Calculated properties

crystal & symmetry & case & method & result & expt. \\
\hline
tetragonal ordered AlP$_{0.5}$As$_{0.25}$Sb$_{0.25}$ & P$\bar{4}$2m & - & PET-OMAD-S (machine-learned potential) & lowest optical phonon frequency at Γ (imaginary shown as negative) 76.88 1/cm; orientation-averaged linear thermal expansion coefficient α$_L$(300 K) 3.984 ppm/°C; Grüneisen constant γ at 300 K 0.529; isobaric heat capacity at 300 K 43.50 J/(mol K); entropy at 298.15 K 53.00 J/(mol K) & - \\
tolovkite (IrSbS) & P213 & - & PBEsol & lowest optical phonon frequency at Γ (imaginary shown as negative) 105.6 1/cm; orientation-averaged linear thermal expansion coefficient α$_L$(300 K) 6.119 ppm/°C; Grüneisen constant γ at 300 K 1.449; isobaric heat capacity at 300 K 68.22 J/(mol K); entropy at 298.15 K 83.76 J/(mol K) & - \\
rhombohedral CdAlAsTe & R3m & - & PBEsol & lowest optical phonon frequency at Γ (imaginary shown as negative) 39.16 1/cm; orientation-averaged linear thermal expansion coefficient α$_L$(300 K) 4.748 ppm/°C; Grüneisen constant γ at 300 K 0.543; isobaric heat capacity at 300 K 93.96 J/(mol K); entropy at 298.15 K 150.48 J/(mol K) & - \\
Pb3SeTe2 & P-3m1 & - & r2SCAN & lowest optical phonon frequency at Γ (imaginary shown as negative) 20.45 1/cm; orientation-averaged linear thermal expansion coefficient α$_L$(300 K) 25.00 ppm/°C; CTE perpendicular to c at 300 K 25.80 ppm/°C; linear thermal expansion coefficient parallel to the c axis at 300 K 23.42 ppm/°C; Grüneisen constant γ at 300 K 2.715; isobaric heat capacity at 300 K 157.08 J/(mol K) & - \\
Te & P3121 & at 0.5 GPa & PBEsol & lowest optical phonon frequency at Γ (imaginary shown as negative) 80.09 1/cm; orientation-averaged linear thermal expansion coefficient α$_L$(300 K) 12.70 ppm/°C; CTE perpendicular to c at 300 K 16.57 ppm/°C; linear thermal expansion coefficient parallel to the c axis at 300 K 4.961 ppm/°C; Grüneisen constant γ at 300 K 1.090; isobaric heat capacity at 300 K 24.82 J/(mol K) & Te (A8, P3121) at ambient pressure: linear thermal expansion coefficient -1.6 10⁻⁶/K (along c); Te (P3121) at ambient pressure: linear thermal expansion coefficient 27.5 10⁻⁶/K (in the basal plane, 273 to 373 K), Grüneisen parameter 1.28 (298 K), heat capacity 25.7 J/(mol K) (298.15 K, evaluated compilation); Te (hexagonal, P3121) at ambient pressure: linear thermal expansion coefficient 16.75 10⁻⁶/K (293 K) \\
TaAu & Pmmn & - & r2SCAN & lowest optical phonon frequency at Γ (imaginary shown as negative) 100.2 1/cm; orientation-averaged linear thermal expansion coefficient α$_L$(300 K) 8.292 ppm/°C; Grüneisen constant γ at 300 K 2.238; isobaric heat capacity at 300 K 49.98 J/(mol K); entropy at 298.15 K 82.62 J/(mol K) & - \\
cubic BaSi$_2$ & - & - & PBEsol & lowest optical phonon frequency at Γ (imaginary shown as negative) 54.51 1/cm; orientation-averaged linear thermal expansion coefficient α$_L$(300 K) 11.11 ppm/°C; Grüneisen constant γ at 300 K 1.269; isobaric heat capacity at 300 K 69.48 J/(mol K); entropy at 298.15 K 98.07 J/(mol K) & BaSi2 (Pnma): linear thermal expansion coefficient 8.2 10⁻⁶/K (293 to 923 K) \\
orthorhombic GaAl$_5$As$_6$ & C222 & - & PBEsol & lowest optical phonon frequency at Γ (imaginary shown as negative) 79.21 1/cm; orientation-averaged linear thermal expansion coefficient α$_L$(300 K) 4.206 ppm/°C; Grüneisen constant γ at 300 K 0.561; isobaric heat capacity at 300 K 267.8 J/(mol K); entropy at 298.15 K 342.1 J/(mol K) & - \\
CaRhAl4Si2 & P4/mmm & - & PBEsol & lowest optical phonon frequency at Γ (imaginary shown as negative) 101.1 1/cm; orientation-averaged linear thermal expansion coefficient α$_L$(300 K) 10.79 ppm/°C; Grüneisen constant γ at 300 K 1.488; isobaric heat capacity at 300 K 180.72 J/(mol K); entropy at 298.15 K 202.56 J/(mol K) & - \\
tetragonal Ti$_3$Cu & P4/mmm & - & PBEsol & lowest optical phonon frequency at Γ (imaginary shown as negative) 142.1 1/cm; orientation-averaged linear thermal expansion coefficient α$_L$(300 K) 9.777 ppm/°C; Grüneisen constant γ at 300 K 1.438; isobaric heat capacity at 300 K 96.88 J/(mol K); entropy at 298.15 K 125.40 J/(mol K) & - \\
tetragonal MgSnN$_2$ & I$\bar{4}$2d & - & PBEsol & lowest optical phonon frequency at Γ (imaginary shown as negative) 161.9 1/cm; orientation-averaged linear thermal expansion coefficient α$_L$(300 K) 4.367 ppm/°C; Grüneisen constant γ at 300 K 0.767; isobaric heat capacity at 300 K 74.12 J/(mol K); entropy at 298.15 K 71.28 J/(mol K) & - \\
hcp Fe & - & - & PET-OMAD-S (machine-learned potential) & lowest optical phonon frequency at Γ (imaginary shown as negative) 246.9 1/cm; orientation-averaged linear thermal expansion coefficient α$_L$(300 K) 8.819 ppm/°C; CTE perpendicular to c at 300 K 6.068 ppm/°C; linear thermal expansion coefficient parallel to the c axis at 300 K 14.32 ppm/°C; Grüneisen constant γ at 300 K 2.176; isobaric heat capacity at 300 K 22.40 J/(mol K) & Fe (Im-3m): linear thermal expansion coefficient 12 10⁻⁶/K (at STP), linear thermal expansion coefficient 11.8 10⁻⁶/K (298 K, CRC Handbook value), Grüneisen parameter 1.66 (adiabatic decompression), heat capacity 25.2 J/(mol K) (at STP) \\
cubic Li$_2$CuSn & F$\bar{4}$3m & - & PBEsol & lowest optical phonon frequency at Γ (imaginary shown as negative) 143.0 1/cm; orientation-averaged linear thermal expansion coefficient α$_L$(300 K) 21.75 ppm/°C; Grüneisen constant γ at 300 K 1.550; isobaric heat capacity at 300 K 92.16 J/(mol K); entropy at 298.15 K 116.72 J/(mol K) & - \\
Mg2AgAlS4 & I-42m & - & r2SCAN & lowest optical phonon frequency at Γ (imaginary shown as negative) 63.41 1/cm; orientation-averaged linear thermal expansion coefficient α$_L$(300 K) 5.250 ppm/°C; Grüneisen constant γ at 300 K 0.617; isobaric heat capacity at 300 K 175.12 J/(mol K); entropy at 298.15 K 225.12 J/(mol K) & - \\
cubic Ba$_2$RhNbO$_6$ & Fm$\bar{3}$m & - & r2SCAN & lowest optical phonon frequency at Γ (imaginary shown as negative) 124.8 1/cm; orientation-averaged linear thermal expansion coefficient α$_L$(300 K) 7.446 ppm/°C; Grüneisen constant γ at 300 K 1.572; isobaric heat capacity at 300 K 202.0 J/(mol K); entropy at 298.15 K 214.5 J/(mol K) & - \\
cubic RhIn$_2$ & Fm$\bar{3}$m & - & PET-OMAD-S (machine-learned potential) & lowest optical phonon frequency at Γ (imaginary shown as negative) 143.3 1/cm; orientation-averaged linear thermal expansion coefficient α$_L$(300 K) 12.12 ppm/°C; Grüneisen constant γ at 300 K 1.895; isobaric heat capacity at 300 K 74.01 J/(mol K); entropy at 298.15 K 122.37 J/(mol K) & - \\